1. TiAgGa2 (P3m1): r²SCAN ρλ product along [001] 20.94 10⁻¹⁶ Ω m²
2. stannite Cu$_{2}$CdSnS$_{4}$ (I$\bar{4}$2m): HSE theoretical lowest direct bandgap 1.07 eV, theoretical band gap in the presence of spin-orbit coupling 1.06 eV; vs expt.: band gap = 1.39 eV (tetragonal), band gap = 1.4 eV (tetragonal)
3. La2LuSn (P4/mmm): GGA-PBEsol line resistivity at 8 nm linewidth and 300 K (square cross-section) 74.6 μΩ·cm
4. CaNbO$_{2}$N (Pmc2$_{1}$): the Bethe-Salpeter equation (on r2SCAN's bands) BSE binding energy of the lowest singlet exciton 0.396 eV, energy offset ΔE of the lowest optically bright exciton from the lowest singlet state 98 meV, energy of the first non-dark singlet exciton relative to the lowest singlet 0.000 meV, first bright exciton's total oscillator strength 0.27 per nm³, polarization-maximized oscillator strength of the lowest bright excitonic transition 0.8 per nm³, singlet–triplet energy gap ΔE$_{ST}$ 50.4 meV
5. NdTmS3 (P21/m): HSE (remark: 4f levels left out) theoretical lowest direct bandgap 1.34 eV
6. Li$_{2}$CaGeO$_{4}$ (I$\bar{4}$2m), -1.5% (001) biaxial strain, out-of-plane dimension fixed: HSE06@PBE theoretical min. direct gap 6.390 eV
7. LiPt$_{2}$B$_{2}$ (I4/mmm): GGA-PBEsol magnetic moment 0.0 μ_B/atom
8. HfZr$_{2}$CN$_{2}$ (P$\bar{3}$m1): GGA-PBEsol density of states within about 0.2 eV of the Fermi energy 0.284 states/eV per atom, G$_{H}$ 174.8 GPa, aggregate Young's modulus Y (VRH) 427.5 GPa, second-order elastic constant C$_{11}$ 483.6 GPa, second-order elastic constant C$_{12}$ 133.1 GPa, second-order elastic constant C$_{13}$ 157.8 GPa
9. InGa$_{3}$Se$_{4}$ (Pm): r2SCAN+rVV10 heat of formation -0.7 eV atom⁻¹
10. calcite (CaCO$_{3}$): GGA-PBEsol bulk modulus 81 GPa; vs expt.: bulk modulus = 73.2 GPa (calcite)
11. Ba3P2Se8 (C2): r²SCAN volume 30 Å3/atom
12. LuRh (Pm-3m): r2SCAN+rVV10, from the optical spectrum intraband plasma frequency 5.05 eV
13. Rh$_{2}$Pt$_{5}$B (P$\bar{6}$m2): r²SCAN largest atomic magnetic moment 0.09 Bohr magnetons, magnetization 0.05 T, abs((N_↑ − N_↓)/(N_↑ + N_↓)) at E$_{F}$ 6 %, ferromagnetic stabilization energy relative to the lowest competing magnetic order 0.0 meV per magnetic atom
14. Sb3AsO6 (P-1): DD-RSH-CAM with spin-orbit coupling theoretical lowest direct band-to-band transition energy minus band gap in DD-RSH-CAM 0.01 eV
15. Hf$_{6}$SiAs$_{2}$ (P$\bar{6}$): r²SCAN theoretical band-gap energy 0.0 eV
16. TeSeO$_{6}$ (Pmma): GGA-PBEsol theoretical band-gap energy 0.0 eV
17. Ra$_{4}$SrUO$_{8}$ (C2): HSE theoretical lowest direct bandgap 3.51 eV
18. H2SiO (I-4): r2SCAN+D4 volume 12 Å3/atom
19. SrRhSi3 (I4mm), no spin: GGA-PBE ρ 4.97 g cm⁻³, energy of cohesion 4.80 eV atom⁻¹, density of states at the Fermi energy 0.36 per eV per atom
20. Ba$_{4}$CoO$_{5}$ (P4/nmm): r2SCAN+U energy above the convex hull of competing phases 122 meV per atom
21. Dy$_{2}$Tl (P6$_{3}$/mmc): GGA-PBE volume 28 Å3/atom; vs expt.: volume = 26.98 Å³/atom (diffraction)
22. perovskite NaMgH$_{3}$: HSE theoretical band-gap energy 4.5 eV
23. K$_{3}$MoN$_{3}$ (C2/m): GGA-PBE ρ 2.92 g cm⁻³, energy above the convex hull of competing phases 39 meV per atom, energy of cohesion 3.88 eV atom⁻¹
24. NaBa$_{3}$N (P6$_{3}$/mmc): GGA-PBE magnetic moment 0.0 μ_B/atom
25. ThMnAl (Amm2): r²SCAN largest atomic magnetic moment 3.79 Bohr magnetons, magnetization 0.01 T, abs((N_↑ − N_↓)/(N_↑ + N_↓)) at E$_{F}$ 8 %, ferromagnetic stabilization energy relative to the lowest competing magnetic order -72 meV per magnetic atom
26. half-Heusler TiPtSn: AM05 volume 20 Å3/atom; vs expt.: volume = 19.48 Å³/atom (diffraction)
27. Al$_{2}$AsSb (Pmm2): PBE+D3 m$_{h}$* (harmonic average over directions) 0.202 m0
28. Pt$_{6}$BeAl (Fm$\bar{3}$m): r²SCAN ρ 17.50 g cm⁻³, energy above the convex hull of competing phases 98 meV per atom, energy of cohesion 5.67 eV atom⁻¹, density of states at the Fermi energy 0.68 per eV per atom
29. CdPbS$_{2}$ (P$\bar{4}$m2): GGA-PBEsol volume 29 Å3/atom
30. K2Zn(CO3)2 (C2/m): r²SCAN bulk modulus 64 GPa
31. Al$_{2}$Te$_{5}$ (C2/m): r2SCAN+rVV10 magnetic moment 0.0 μ_B/atom
32. rock-salt LaS (Fm-3m), +2% biaxial strain in the (001) plane: GGA-PBEsol 300 K lattice-scattering resistivity in the basal plane 16.94 μΩ·cm, c-axis electron-phonon resistivity at 300 K 14.29 μΩ·cm, electron-phonon mass enhancement parameter λ 0.382, electronic mean free path at T = 300 K 7.464 nm; vs expt.: unstrained LaS (NaCl type, Fm-3m): resistivity = 30 μΩ cm